First-principles data

| Formula | Space group | System | Theory | Remark | Result | measured |
|---|---|---|---|---|---|---|
| rhombohedral RbLaS2(10-14) with a cubic SiC2N4(110) overlayer | - | - | r²SCAN+rVV10 | - | minimum interfacial distance 2.51 Å | - |
| monoclinic Ca<sub>3</sub>Al<sub>2</sub>As<sub>4</sub> | C2/c | - | r2SCAN | - | rms vibrational amplitude of Ca in the a direction at 298 K 0.099 Å; RMS atomic displacement (Ca, b axis, 298 K) 0.096 Å; r.m.s. amplitude of thermal vibration of Ca along the c-axis at T = 298 K 0.137 Å; rms vibrational amplitude of Al in the a direction at 298 K 0.091 Å; RMS atomic displacement (Al, b axis, 298 K) 0.087 Å; r.m.s. amplitude of thermal vibration of Al along the c-axis at T = 298 K 0.092 Å | - |
| monoclinic Ni<sub>2</sub>VO<sub>3</sub>(PO<sub>4</sub>) | Cm | - | r²SCAN+U | - | C46 3.2 GPa | - |
| r-BN | R3m | +3% [11-20] uniaxial strain, lateral dimensions fixed | rMGGAC | - | calculated band gap 4.87 eV | unstrained BN (3-layer polytype, R3m): optical gap = 5.95 eV (8 K, micro-photoluminescence) |
| tetragonal TlAlTe<sub>2</sub> | I4/mcm | - | r²SCAN+rVV10 shifted to the HSE06 gap | - | calculated absorption threshold measured from the band-gap energy 0.53 eV; energy at which direct absorption first reaches 10 per micrometre 2.37 eV; direct-transition absorption coefficient α(589 nm) 3.8 per μm; ideal PCE at 0.5 μm absorber thickness (direct transitions only) 18.5 % | - |
| CsGdTeS | P-6m2 | - | r²SCAN+rVV10 | - | mean Gd spin moment together with the spin it induces in its surroundings 7 μB | - |
| tetragonal BaPt<sub>2</sub>As | I-42d | -2% [110] uniaxial strain | PBEsol | doubtful | DOS near E<sub>F</sub> (about ±0.2 eV) 0.322 states/eV per atom | - |
| hexagonal La<sub>3</sub>CoGaS<sub>7</sub> | P6<sub>3</sub> | - | r2SCAN | - | hole effective mass in the ab plane 9.2 m_0; c-axis hole effective mass 1.8 m_0 | - |
| tetragonal Zr<sub>2</sub>Pt<sub>2</sub>GaSb | I-42d | As<sub>Sb</sub> defect, in the growth environment that most promotes this defect | r²SCAN with HSE06 band edges | - | ΔH<sub>f</sub> (E<sub>F</sub> = E<sub>VBM</sub> + E<sub>g</sub>/2) 0.26 eV | - |
| Ag2PO4 | I4/mmm | - | r2SCAN | - | number of electrons in occupied 4d states per Ag atom 9.7; E<sub>F</sub>-referenced center of mass of the occupied Ag 4d partial DOS -2.72 eV; number of electrons in occupied 3p states per P atom 1.0; E<sub>F</sub>-referenced center of mass of the occupied P 3p partial DOS -5.95 eV; number of electrons in occupied 2p states per O atom 5.0; E<sub>F</sub>-referenced center of mass of the occupied O 2p partial DOS -3.95 eV | - |
| triclinic KSbSeS | P-1 | - | r²SCAN+rVV10 | - | density of states effective mass for electrons 1.4 m_0; effective density of states for electrons at T = 300 K 4.1e+19 cm^-3; energy separation to the next conduction band 0.13 eV; hole eff. mass 1.0 m_0; m<sub>dh</sub>* 1.1 m_0; effective DOS N<sub>v</sub> (T = 300 K) 2.9e+19 cm^-3 | - |
| ZnF2 | Pbcn | - | r2SCAN | - | % change in a per 1% change in cell volume 0.38; percentage b-axis strain at 1% volumetric strain 0.35; percent expansion of the c axis for 1% volume expansion 0.27 | - |